Calculated properties

## MoSi<sub>8</sub>TiZr<sub>2</sub> (P2)
PBEsol results
calculated bandgap: 0.00 eV

## MnPdSn (F-43m)
r²SCAN+rVV10 results
volume: 19.6 Å³/atom

## Ba2CuO2Cl (R-3m), +1.5% uniaxial strain along [0001], other dimensions held
PET-MAD-S 1.6 (machine-learned potential) results
remark: without LO-TO splitting
maximum zone-center phonon frequency (no LO-TO splitting): 644 1/cm

## LiMgPdSn (F-43m)
PBEsol results
lattice parameter a: 6.427 Å
ρ: 6.414 g cm⁻³
average nearest-neighbour interatomic distance: 2.783 Å
lab value: a = 6.412 Å (powder X-ray diffraction)

## Ir, at 10 GPa
r2SCAN results
volume: 13.9 Å³/atom
lab value: Ir (Fm-3m) at ambient pressure: volume 14.15 Å³/atom (diffraction)

## Cl<sub>6</sub>Cs<sub>2</sub>Zr (Fm-3m)
PBEsol results
remark: without LO-TO splitting
maximum zone-center phonon frequency (no LO-TO splitting): 318 1/cm

## HfS<sub>2</sub>Se<sub>4</sub>Zr<sub>2</sub> (P3m1)
PBE+D3(BJ) results
calculated electronic gap between occupied and empty levels: 0.139 eV

## GeNi<sub>2</sub>Sc (R-3m)
r2SCAN results
total magnetic moment per atom: 0.00 μ_B/atom